RaSn₃O₄ [P6̄2c] | hybrid DFT (HSE06) | volume: 20.4 A^3/atom
Gd₂ReC₂ [Pnma] | DFT (r2SCAN) | volume: 17.1 A^3/atom
W₃Mn₂₀C₆ [R3̄m] | DFT (r2SCAN) | volume: 10.8 A^3/atom
Cu2O(SeO3) [P21/c] | DFT (r2SCAN) | volume: 12.6 A^3/atom
Ho₂SBr₂ [R3̄m] | rev-vdW-DF2 | volume: 25.4 A^3/atom
C₄H₁₀Cl₃N₂O₂U [P1̄] | r2SCAN+rVV10 | volume: 12.6 A^3/atom
Ga-1212 (Sr₂PrCu₂GaO₇) | r2SCAN+U | volume: 13.4 A^3/atom
Nb₂VGe₆ [C222] | DFT (r2SCAN) | volume: 15.7 A^3/atom
Hg₅In₄Cl₄ [C2/m] | r2SCAN+rVV10 | volume: 27.4 A^3/atom
CTeO₅ [P2₁/c] | DFT (r2SCAN) | volume: 15.9 A^3/atom
L21 Co₂FeAl | DFT (r2SCAN) | volume: 11.3 A^3/atom
Rh₆In₅Al [Cmmm] | DFT (r2SCAN) | volume: 15.9 A^3/atom
YbCmSe₃ [Cmcm] | r2SCAN+rVV10 | volume: 25.6 A^3/atom
YMg₃AsP₂ [P2₁/m] | r2SCAN+rVV10 | volume: 21.1 A^3/atom
VGa₁₅Bi₈P₈ [C2] | r2SCAN+rVV10 | volume: 25.0 A^3/atom
PbSn₂Mg₂Te₅ [I4mm], +2% uniaxial strain parallel to [110] | MACE-MPA-0 (machine-learned potential) | volume: 31.7 A^3/atom
Ta₂MnRu [Fm3̄m] | PET-OMat-S (machine-learned potential) | volume: 15.2 A^3/atom
Cs2Al2As2S [C2/m] | PET-OMAD-S (machine-learned potential) | volume: 28.7 A^3/atom
L12 PdCu₃ [Pm3̄m] | r2SCAN+D3 | volume: 12.1 A^3/atom [measured: volume 12.56 Å³/atom (diffraction)]
SrMg2Ga2N4 [C2/m] | DFT (r2SCAN) | volume: 12.9 A^3/atom
CuZnPdO4 [Imma] | r2SCAN+U | volume: 10.9 A^3/atom
Eu₃Tl₂ [C2/c] | r2SCAN+rVV10 | volume: 32.2 A^3/atom
Ba₃CuAu₂ [Pnma] | DFT (r2SCAN) | volume: 33.5 A^3/atom
C8H18Cl6N10P6 [P-1] | r2SCAN+rVV10 | volume: 11.5 A^3/atom [measured: volume 11.79 Å³/atom (120 K, diffraction)]
La₃AcZr₄O₁₄ [R3̄m] | DFT (r2SCAN) | volume: 14.6 A^3/atom
As₂OS₂ [P1̄] | r2SCAN+rVV10 | volume: 20.1 A^3/atom
V₂WRu₃ [P4/mmm] | DFT (r2SCAN) | volume: 13.8 A^3/atom
La10Ga5Br4 [I4/mcm] | r2SCAN+rVV10 | volume: 28.5 A^3/atom [measured: volume 28.77 Å³/atom (diffraction)]
LaAgTe [P4/nmm], +0.75% uniaxial strain along [100] | DFT (r2SCAN) | volume: 29.8 A^3/atom
Al₂S₃ [R3̄c] | HSE06+D3 | volume: 16.5 A^3/atom
CuSbTe2 [Cmmm] | hybrid DFT (HSE06) | volume: 25.5 A^3/atom
alpha-V2O5 [Pmmn], +3% biaxial strain in the (100) plane | DFT-PBEsol | volume: 13.2 A^3/atom [measured: unstrained V2O5 (Pmmn): volume 12.65 Å³/atom (diffraction)]